Formula  Symmetry  Functional  Result  lab value
Ni3TeO6  R3, #146  r2SCAN+U  Néel transition temperature 33 K; T_MFA 55 K; TCW -31 K; energy width of the spin-wave spectrum 20 meV; maximum magnon velocity 3.5 km/s  Néel temperature = 52 K (roughly, by magnetometry, on a single crystal), Curie-Weiss temperature = -49 K (from the magnetic susceptibility)
Cr(BF4)2  C2/m, #12  r2SCAN+U+rVV10  Néel transition temperature 0.71 K; T_MFA 1.8 K; TCW -1.7 K; energy width of the spin-wave spectrum 0.24 meV; maximum magnon velocity 0.16 km/s; minimum spin-wave velocity 0.02 km/s  -